r2SCAN meta-GGA run on La3Ag2Al (P4/mmm) finished: bare plasma frequency ωpl = 3.34 eV, Fermi-surface rms average of vF = 3.66 ×10⁵ m/s, electrical resistivity times electron MFP = 19.3 ×10⁻¹⁶ Ω m², minimum plasma energy ħω_p = 2.80 eV, maximum plasma energy ħω_p = 3.58 eV, resistivity scaling figure of merit ρλ for the best axis = 17.8 ×10⁻¹⁶ Ω m²
r²SCAN+rVV10 shifted to the HSE06 gap run on monoclinic C12N2F10 (C2/c) finished: E_onset (direct absorption, α = 10/μm) = 3.05 eV, α at 589 nm (direct transitions only) = 0.00 per μm, ideal PCE at 0.5 μm absorber thickness (direct transitions only) = 4.8 %
r2SCAN meta-GGA run on tetragonal BeZnPb2As4 (I-42m) finished: average DOS within approximately ±0.2 eV of the Fermi level = 0.051 states/eV per atom
r2SCAN meta-GGA run on monoclinic C8H2F4O4 (C2/m), at 4.5 GPa (remark: doubtful) finished: reciprocal of the direction-averaged inverse hole effective mass = 4.151 m₀
HSE06 hybrid DFT run on Cs2BaCaZnSe4 (Cm), +2% biaxial strain in the (010) plane finished: theoretical energy gap = 2.5 eV
DFT (PBEsol) run on monoclinic PbGe2S3 (P21/m), same cell size and shape as PbGe2Se3 finished: theoretical energy gap = 0.4 eV
r2SCAN meta-GGA run on orthorhombic PdPt6Ge (Fmmm) finished: formation enthalpy = -0.1 eV/atom
r2SCAN meta-GGA run on orthorhombic Zr2Cr4Si5 (Ibam) finished: bare plasma frequency ωpl = 1.66 eV, Fermi-surface rms average of vF = 1.79 ×10⁵ m/s, electrical resistivity times electron MFP = 34.9 ×10⁻¹⁶ Ω m², minimum plasma energy ħω_p = 1.08 eV, maximum plasma energy ħω_p = 2.29 eV, resistivity scaling figure of merit ρλ for the best axis = 20.5 ×10⁻¹⁶ Ω m²
r2SCAN meta-GGA run on Ta2Mo2C3 (R-3m) finished: r2SCAN square-wire resistivity ρ (w = 8 nm, T = 300 K) = 26.6 μΩ cm
r²SCAN+rVV10 run on monoclinic Tl3Bi2CrSe6 (C2/m) finished: electron DOS effective mass = 0.60 m₀, Nc at 300 K = 1.2e+19 per cm³, CB1–CB2 separation within the CBM spin channel = 0.18 eV, opposite-spin CB edge relative to the overall CB minimum = 0.38 eV, hole eff. mass = 0.58 m₀, valence-band density-of-states effective mass = 0.50 m₀
r²SCAN+rVV10+SOC run on tetragonal V7Ir (I4/mmm), v_Ir×, vanadium-rich, 32 atoms/cell (remark: doubtful: it includes the strain energy of another functional's geometry) finished: ΔEf = 3.3 eV
r2SCAN meta-GGA run on tetragonal Ca4AuCu (I422), (001) biaxial strain, ε = -2% (remark: without LO-TO splitting) finished: highest Γ-point phonon frequency = 206 1/cm
r²SCAN+rVV10 run on tetragonal Ga2Sn2Bi (P4/mbm) finished: Bi-site Vzz = -4.88 ×10²¹ V/m², ηQ(Bi) = 0.00, magnitude of CQ(Bi) = 49.8 MHz, highest NQR transition frequency for Bi = 8.30 MHz
CHGNet 0.3.0 (machine-learned potential) run on cubic WCu3 (Pm-3m), same cell size and shape as WRu3 finished: minimum optical phonon frequency ω_min at the Γ point (imaginary modes negative) = 89.30 1/cm
r2SCAN meta-GGA run on orthorhombic BaAsO2Cl (Cmcm) finished: formation enthalpy = -2.2 eV/atom
HSE06 hybrid DFT run on tetragonal Ga2SbP (I-42d), V_Sb (remark: further charges may be stable) finished: trap level Et − Ev (+1/+3) = 0.12 eV, trap depth Ec − Et (+1/+3) = 1.47 eV, trap level Et − Ev (-1/+1) = 0.81 eV, trap depth Ec − Et (-1/+1) = 0.79 eV, trap level Et − Ev (-3/-1) = 1.34 eV, trap depth Ec − Et (-3/-1) = 0.26 eV
PBE0 run on pyrite-type MnSe2 finished: unit-cell parameter a = 6.454 Å [experiment: a = 6.43 Å (cubic)]
r²SCAN+rVV10 run on triclinic HZO(101) [baddeleyite (-101)] on a cubic scandium fluoride (110) substrate finished: interface separation energy = 1.82 J/m^2, shortest film–substrate distance = 1.94 Å, dipole-induced potential shift at the interface = -1.77 eV
rVV10 run on Gd5Si3 (P63/mcm) finished: net magnetic moment μ = 4.7 μB/atom
r²SCAN+rVV10 run on orthorhombic KHo2CuSe4 (Cmcm) finished: square root of the a-axis mean-square displacement of K at 298 K = 0.110 Å, root-mean-square displacement of potassium atoms along b at 298 K = 0.116 Å, rms thermal displacement of K atoms parallel to c at 298 K = 0.163 Å, square root of the a-axis mean-square displacement of Ho at 298 K = 0.084 Å, root-mean-square displacement of holmium atoms along b at 298 K = 0.095 Å, rms thermal displacement of Ho atoms parallel to c at 298 K = 0.092 Å
optB86b-vdW run on Ta4Co5 (I4/mmm) finished: average DOS within approximately ±0.2 eV of the Fermi level = 1.034 states/eV per atom
r2SCAN meta-GGA run on trigonal Sr3ZnSb2O9 (P-3m1) finished: 11 component of the elastic stiffness tensor in Voigt notation = 265 GPa, 12 component of the elastic stiffness tensor in Voigt notation = 95.1 GPa, 13 component of the elastic stiffness tensor in Voigt notation = 89.0 GPa, 33 component of the elastic stiffness tensor in Voigt notation = 280 GPa, 44 component of the elastic stiffness tensor in Voigt notation = 68.0 GPa, 14 component of the elastic stiffness tensor in Voigt notation = 11.9 GPa
r2SCAN meta-GGA run on La2FeIr3As4 (P-4m2) finished: distance between the nearest iridium and arsenic atoms = 2.46 Å, distance between the nearest iron and arsenic atoms = 2.53 Å, distance between the nearest lanthanum and arsenic atoms = 3.24 Å
DFT (PBEsol) run on orthorhombic TaNbV2O10 (Amm2) finished: theoretical energy gap = 1.5 eV
r²SCAN+rVV10 run on tetragonal tetrapalladium sulfide (100) on a rhombohedral calcium hexafluoroplatinate (01-12) substrate finished: shortest film–substrate distance = 2.24 Å, dipole-induced potential shift at the interface = -0.72 eV
r²SCAN+rVV10 run on triclinic Sc2SnO5 (P-1) finished: formation enthalpy = -3.1 eV/atom
r2SCAN meta-GGA run on YSc2GaO (P4/mmm) finished: 11 component of the elastic stiffness tensor in Voigt notation = 184 GPa, 12 component of the elastic stiffness tensor in Voigt notation = 84.3 GPa, 13 component of the elastic stiffness tensor in Voigt notation = 48.1 GPa, 33 component of the elastic stiffness tensor in Voigt notation = 199 GPa, 44 component of the elastic stiffness tensor in Voigt notation = 51.1 GPa, 66 component of the elastic stiffness tensor in Voigt notation = 73.2 GPa
r2SCAN meta-GGA run on Y3MgN (Cmmm) finished: absorptive part ε2 of the interband dielectric function averaged from 800 to 2500 nm = 23
r2SCAN meta-GGA run on hexagonal Lu3PtAl3Si2 (P-62m) finished: real part of the dielectric function at 633 nm = 13, ε2 at 633 nm = 23
r²SCAN+U run on rhombohedral BiFeO3 (R3c), 300 K finished: phononic part of the thermal conductivity = 3.8 W/mK, lattice contribution to thermal conductivity in the isotopically pure limit = 3.8 W/mK, lattice thermal conductivity of a polycrystal with 100 nm grains = 2.6 W/mK, lattice component of thermal diffusivity = 1.4 mm²/s, CV/V = 2.73 MJ/(m³ K), heat-capacity-weighted anharmonic phonon linewidth as a percentage of frequency = 4.7 [experiment: thermal conductivity = 2.17 W/(m K) (295 K, optothermal Raman thermometry)]
r2SCAN meta-GGA run on LaGaTeO6 (P-31c), (10-10) surface, ending in Ga (out of GaTe) over half a plane of O, half a plane of O, Te (out of GaTe) and La2O4, from the bulk band edges finished: surface electron affinity (EA) = 3.1 eV
r2SCAN meta-GGA run on Na3Y2(BO3)3 (Amm2) finished: energy above the convex hull = 12 meV atom⁻¹, cohesive energy of the solid = 6.15 eV/atom, density = 3.74 g/cm3